Simulation summary

crystal & symmetry & case & theory & remark & result & experiment \\
\hline
CaZrAs2 & R-3m & - & r²SCAN & - & plasma frequency ω$_{p}$ 2.09 eV; v$_{F}$,rms 5.72 ×10⁵ m/s; ρ$_{0λ}$ product 65.5 ×10⁻¹⁶ Ω m²; minimum plasma energy ħω_p 1.80 eV; maximum plasma frequency 2.22 eV; ρλ product along the best axis 58.6 ×10⁻¹⁶ Ω m² & - \\
MgBe$_{2}$Cl$_{6}$ & Pna2$_{1}$, No. 33 & - & HSE & - & volume per atom 21.3 Å3/atom & - \\
LaIn$_{2}$Sb & P4/mmm, No. 123 & - & r2SCAN+rVV10 & - & volume per atom 27.2 Å3/atom & - \\
CaLaRh$_{2}$N$_{2}$ & P-4m2, No. 115 & - & r²SCAN & - & volume per atom 17.1 Å3/atom & - \\
K2In2B2P4O16(OH)2 & P-1 & - & r²SCAN & - & 3p-projected electron count per K site in the occupied bands 6.0; VBM-referenced center of mass of the occupied K 3p partial DOS -10.69 eV; 5s-projected electron count per In site in the occupied bands 0.5; VBM-referenced center of mass of the occupied In 5s partial DOS -6.08 eV; 5p-projected electron count per In site in the occupied bands 0.8; VBM-referenced center of mass of the occupied In 5p partial DOS -4.38 eV & - \\
silicon & Ia-3, No. 206 & under uniaxial strain of +1.2% in the [111] direction & Stillinger-Weber (force field) & - & volume per atom 17.8 Å3/atom & unstrained Si (Ia-3): volume 18.26 Å³/atom (diffraction) \\
Co$_{4}$Ni$_{5}$Pt & Amm2, No. 38 & shear strain of +3.6% between the [100] and [001] directions & HSE & doubtful: the cells may be in different spin or electronic states, so their differences needn't come from the stated change & average DOS within approximately ±0.2 eV of the Fermi level 0.220 states/eV per atom; near-E$_{F}$ spin polarization -6.89 %; maximum local spin moment 2.274 Bohr magnetons & - \\
Li$_{4}$In$_{6}$Se$_{11}$ & C2, No. 5 & As$_{Se}$ center & r2SCAN+rVV10, against HSE06's band edges & - & position of the defect's donor level below E$_{CBM}$ 1.07 eV; acceptor level position above E$_{v}$ 1.58 eV; energy separation between the deepest defect level and the nearest band edge 0.98 eV; peak position of the acceptor luminescence band 1.22 eV; defect capture barrier E$_{b}$ (classical) 1.03 eV & - \\